MgCdHg2Se4 [Pmm2] by r2SCAN meta-GGA -> mean electron effective mass 0.06 electron masses
Ba(SCN)2 [C2/c] by r2SCAN meta-GGA -> mean phonon frequency (Ba) 85 cm-1, mean phonon frequency (C) 748 cm-1, mean phonon frequency (N) 536 cm-1, mean phonon frequency (S) 217 cm-1
YCu2InO4 [P-3m1] by r2SCAN meta-GGA -> bulk modulus 132 GPa
GaRhSe3 [Pnma], at 600 K by r²SCAN+rVV10 -> frequency below which heat is carried (50%) 45 cm-1, frequency below which heat is carried (90%) 94 cm-1
Ca2Mg2Au4AlGa [C222], (010) plane strained biaxially by -3% by PET-OMat-S (machine-learned potential) -> energy relative to the unstrained cell 7.602 meV/atom, mean in-plane stress, positive in tension -1.924 GPa
AgCuScF6 [C2/c] by r²SCAN+U -> mean Bader basin volume (Ag) 20.5 Å³, mean Bader basin volume (Cu) 9.2 Å³, mean Bader basin volume (Sc) 8.3 Å³, mean Bader basin volume (F) 15.1 Å³
tetragonal SrTiO3 [I4/mcm], -1% uniaxial strain along [100] by r2SCAN meta-GGA -> lowest optical phonon at the zone centre (negative if imaginary) -101.1 cm⁻¹, mean electronic relative permittivity 5.646, long-wavelength refractive index (mean over directions) 2.376 [experiment: unstrained SrTiO3 (Pm-3m): refractive index = 2.49; unstrained SrTiO3 (perovskite, Pm-3m): electronic permittivity = 5.2]
Pt on AlAs(110) by r2SCAN meta-GGA -> interface energy -1.78 J/m²
FeAl4O7 [Cmcm] by r²SCAN+U -> nearest neighbours (Al–O) 1.74 Å, nearest neighbours (Fe–O) 2.07 Å
TaNb2VSe8 [R3m] by r²SCAN+rVV10 -> magnetisation 0.16 T, spin polarisation at Fermi level -42 %
Al2SbAs [I-42d], substitutional silicon impurity at the aluminum site (SiAl), growth conditions most conducive to defect formation by r²SCAN+rVV10 with HSE06 band edges -> formation energy with Fermi level at valence band top (charge +1) -0.03 eV, formation energy with Fermi level at valence band top (charge -1) 3.37 eV, formation energy with Fermi level at valence band top (charge -2) 5.85 eV
Sr3Sc2Cu2O5Se2 [I4/mmm] by r2SCAN meta-GGA -> lowest optical phonon at the zone centre (negative if imaginary) 19.46 cm⁻¹, mean electronic relative permittivity 5.386, long-wavelength refractive index (mean over directions) 2.321, birefringence (extraordinary less ordinary index) -0.126
NbCd3 [Pm-3m] by r2SCAN meta-GGA (remark: metallic, and in good metals electrons carry most of the heat) -> electronic thermal conductivity by Wiedemann Franz at 300 K 53 W/(m K), bulk over shear modulus 1.99, longitudinal sound speed 4.38 km/s, transverse sound speed 2.40 km/s, mean sound speed 2.68 km/s, Debye temperature 296 K, minimum lattice thermal conductivity 0.71 W/(m K)
YSc4 [I4/mmm] by r2SCAN meta-GGA -> wavelength (dip in reflectance) 410 nm, reflectance (dip in reflectance) 42 %
AgSe [C2/c] by r2SCAN meta-GGA -> elastic constant (C46) 1.9 GPa
C18H46Cl2N2O2Si2 [P-1] by r²SCAN+rVV10 -> mean Bader basin volume (N) 10.0 Å³, mean Bader basin volume (H) 6.7 Å³, mean Bader basin volume (Si) 4.0 Å³, mean Bader basin volume (C) 9.8 Å³, mean Bader basin volume (O) 16.0 Å³, mean Bader basin volume (Cl) 35.8 Å³
CrAs2F [C2] by r2SCAN meta-GGA -> density 5.01 g/cm³
V6PtSn [Pm-3] by r2SCAN meta-GGA -> shear modulus 86.0 GPa, Young's modulus 217 GPa, Poisson ratio 0.26, density 8.81 g/cm³, hydrostatic bulk modulus 154 GPa, universal anisotropy index 0.26
Cu(110) deposited on trigonal Si3N4(10-10) by r²SCAN+rVV10 (remark: this method failed a lab check: work of separation) -> work of separation 2.14 J/m²
Fe4Pd7Pt [P-1] by r2SCAN meta-GGA -> states at the Fermi level 0.68 per eV per atom
Ba6HfO8 [Fm-3m], substitutional calcium impurity at the barium site (CaBa), sublattice concentration 1/12 by DFT (PBEsol) -> substitution energy -0.27 eV
K4RaU3O12 [R-3m] by r2SCAN meta-GGA -> electron mass (in the ab plane) 49 m_e
Na2HgO2 [I4/mmm], substitutional lithium impurity at the mercury site (LiHg), growth conditions most conducive to defect formation by r²SCAN with HSE06 band edges (remark: further charges may be stable) -> formation energy with Fermi level at valence band top (charge -1) 2.88 eV
BaSr2Zn3 [P4/mmm] by r2SCAN meta-GGA -> states at the Fermi level 0.65 per eV per atom
Na2CaPbCl8 [P2/m] by r²SCAN+rVV10 -> electron density of states mass 1.2 m_e, effective density of conduction states at 300 K 3.3e+19 per cm³, distance to the next conduction band 4.95 eV, hole mass 10 m_e, hole density of states mass 8.3 m_e, effective density of valence states at 300 K 6e+20 per cm³
CF4 phase II by PET-OMAD-S+D3(BJ) (machine-learned potential) -> volume 14.8 Å³ per atom [experiment: volume = 13.32 Å³/atom (diffraction)]
Zr4Pt4SiGe3 [Pm] by DFT (PBEsol) -> density of states within about 0.4 eV of the Fermi level 0.284 states/eV per atom
CsCr5Se8 [C2/m], pressurized to 1 GPa by r2SCAN meta-GGA -> net magnetic moment 1.07 μB per atom
Cs3(B12H12)I [R-3m], at 300 K by r2SCAN meta-GGA -> isochoric heat capacity 1.25 MJ/(m³ K), heat capacity weighted anharmonic linewidth percent of frequency 7.4
Ca2PtSnO6 [P21/c], missing calcium atom (VCa) by r²SCAN with HSE06 band edges (remark: further charges may be stable) -> zero phonon line (electron capture at charge -1) 2.02 eV, relaxation energy (electron capture at charge -1) 0.52 eV, mean phonon energy (electron capture at charge -1) 70 meV, lower bound on the Huang Rhys factor (electron capture at charge -1) 7.4, classical barrier to nonradiative capture (electron capture at charge -1) 1.09 eV, emission peak if radiative (electron capture at charge -1) 1.50 eV
A15 Fe, double counting: fixed, kelvin: 600 by r²SCAN+DMFT at 600 K with a fixed double counting -> magnetic ions' share of the states at the poorer edge of the gap by DMFT, taken as 0 if there is no gap or a wide band sets it 0.00 %
Zr5Ga [Cmmm] by r2SCAN meta-GGA -> bulk modulus 99 GPa